Reported measurements

In the laboratory, H8C3NCl (P21/c, Z = 4, 296 K, diffraction) shows a unit cell volume of 490 Å³. According to lab measurements, Sr3Hg2 (P4/mbm, 10 atoms per cell, crystal structure refinement) has a unit cell volume of 359.3 Å³. According to lab measurements, SiP (Cmc21, 48 atoms per cell, single crystal, 293 K, single-crystal X-ray diffraction) has a unit cell volume of 990.7 Å³. According to lab measurements, LaCrO3 (R-3c, hexagonal axes, 30 atoms per cell, diffraction) has a unit cell volume of 353.7 Å³. According to lab measurements, Bi2MoO6 (Pbca, Z = 4, diffraction) has a unit cell volume of 490.2 Å³. According to lab measurements, C8H16Au2N8O8Zn (P-1, Z = 1, 293 K, diffraction) has a unit cell volume of 540.9 Å³. In the laboratory, KCoH3C3O6 (C2/c, 56 atoms per cell, 293 K, diffraction) shows a unit cell volume of 657.8 Å³. According to lab measurements, Ni3P2H16O16 (C2/m, 74 atoms per cell, 298 K, diffraction) has a unit cell volume of 591.4 Å³.